Simulation summary

According to r2SCAN, orthorhombic CoCu14Ga (Amm2) has a density of states at the Fermi level of 0.32 per eV per atom.

According to HSE06, trigonal Pd7Pt4Rh (P-3m1) has a ΔEf of 0.0 eV per atom.

At the r2SCAN level, orthorhombic Ag4Sn4Sr3 (Immm) shows a ΔEf of -0.5 eV per atom.

At the r2SCAN level, a tetragonal EuMo2O8Tl(201) slab (P4/nnc) (terminated by O (out of Mo2O2), with Tl (out of TlEu), O, half a layer of Mo2O2, O, O, Eu (out of TlEu), O, O, O, Mo2O (out of Mo2O2) and O beneath, from the bulk band edges) shows a surface ionization energy of 7.4 eV.

According to r2SCAN+rVV10 shifted to the HSE06 gap, monoclinic BiMo2O10 (P2_1/m) has a refractive index (589 nm, 50° from c) of 2.08, a n (λ = 589 nm, E at 24° to a) of 2.17 and a refractive index along the b axis at 589 nm of 2.28.

According to PBEsol, orthorhombic Ag5Co6Nb (Cmmm) has a crystallographic density Dx of 10.09 g/cc, an average distance from each atom to its closest neighbor of 2.620 Å, a lattice parameter a of 3.821 Å, a b of 11.45 Å, a unit cell dimension c of 7.423 Å and a mean first-shell distance at the Ag site of 2.753 Å.

At the r2SCAN level, a C15 Mo2Zr(331) slab shows a workfunction of 3.7 eV.

At the r2SCAN+SOC level, Pd5Pb (R32) shows a mean density of states in a window of roughly ±0.2 eV centred on EF of 0.638 states/eV per atom.

According to r2SCAN+rVV10, tetragonal Ba3OTe2 (P4/nmm) has a crystallographic density Dx of 5.29 g/cc, a ΔE vs. competing phases of 8 meV atom⁻¹ and a cohesive energy of the solid of 4.80 eV per atom.

At the the spin-polarised Bethe-Salpeter equation (on G0W0's levels from HSE06) level, orthorhombic CoO5Ti2 (Cmcm) shows a lowest d-d exciton energy (BSE) of 0.09 eV.

According to r2SCAN with hybrid band edges, a-Nb2O5 deposited on 4H-SiC (remark: a learned potential made the glass) has a valence-edge offset (barrier for holes) of 2.312 eV.

According to RPA, on RPBE's structures, a cubic BRh6Ti2(111) slab (Fm-3m) has an adsorption energy of CO in the random phase approximation of -1.87 eV.

According to HSE06 + spin-orbit coupling, electrons in ZnAlSbTe (R3m) has a Seebeck coefficient (1e+18 cm⁻³ doping, 300 K) of -311 uV/K, a Seebeck coefficient (1e+19 cm⁻³ doping, 300 K) of -190 uV/K, a Seebeck coefficient (1e+20 cm⁻³ doping, 300 K) of -127 uV/K and a Seebeck coefficient (1e+21 cm⁻³ doping, 300 K) of -52 uV/K.

At the r2SCAN level, Rb4PbO4 (P-1) (remark: without LO-TO splitting) shows a highest optical phonon frequency at Γ of 559 cm⁻¹.

According to r2SCAN+rVV10, monoclinic Br2FRbSn (P2_1/m) has an effective mass of electrons along the crystallographic b axis of 0.29 m_0, an effective electron mass at 20° to the c direction of 0.72 m_0 and an electron effective mass at 20° from the normal to the bc plane of 1.9 m_0.

At the r2SCAN+U level, CaNi2(PO4)2 (R-3) shows a rigidity modulus of 52.6 GPa, a Young modulus of 133 GPa, a Poisson's ratio of 0.26, a crystallographic density Dx of 4.17 g/cc, a bulk modulus of 80.3 GPa and a universal elastic anisotropy index of 0.72.

At the r2SCAN with HSE06 band edges level, the N(O) defect in rhombohedral Mg3O6Te (R3) (9b site (0.04, 0.7, 0.77), under growth conditions most favorable to the defect) shows an E_form at the VBM (q = +1) of 2.76 eV, an E_form at the VBM (q = 0) of 4.14 eV and an E_form at the VBM (q = -1) of 7.18 eV.

According to r2SCAN+rVV10, a CuAlTe2 (001) (I-42d)/PbZrO3 (001) (Pbam) stack has an interfacial work of separation of 0.35 J/m², a shortest distance across the interface of 2.83 Å and an interfacial dipole of 0.13 eV.

According to r2SCAN, tetragonal Ge4La2Rh3Zn (P-4m2) has an elastic constant C11 of 179 GPa, an elastic constant C12 of 82.6 GPa, an elastic constant C13 of 106 GPa, an elastic constant C33 of 169 GPa, an elastic constant C44 of 42.9 GPa and an elastic constant C66 of 16.0 GPa.

According to r2SCAN with HSE06 band edges, the Pr(Ca) defect in sphene (CaO5SiTi) (C2/c) (defect formation energy minimized over growth conditions) (remark: further charges may be stable) has a formation energy (EF = Eg/2) of -1.83 eV.

According to OFR2, trigonal Cr5S6 (remark: not the ground state) has a mean density of states in a window of roughly ±0.4 eV centred on EF of 0.458 states/eV per atom, a spin polarization P close to the Fermi level of 44.86 % and a largest single-site spin moment (m_max) of 3.558 Bohr magnetons. In experiments on it, the ordered moment is 2.77 μB (for Cr, 4.2 K, Cr II site).

According to r2SCAN, orthorhombic Al4Ba3Zn (Pmmn) has a ΔEf of -0.3 eV per atom.

At the r2SCAN+U level, monoclinic La3Fe4CmO12 (Pm) shows a mean atomic volume of 12 A^3/atom.

According to r2SCAN+U, B-O5V2 (C2/c) has a mean atomic volume of 10 A^3/atom. In experiments on O5V2 (Pmmn), the volume is 12.91 Å³/atom (diffraction).